ZrW2O8 (space group C2/m) by DD-RSH-CAM → calculated band gap 6.49 eV [experiment: ZrW2O8 (P213): band gap 4.0 eV]
Cs3TlMn2Br8 (space group P-3m1, #164) by HSE06 → calculated band gap 4.47 eV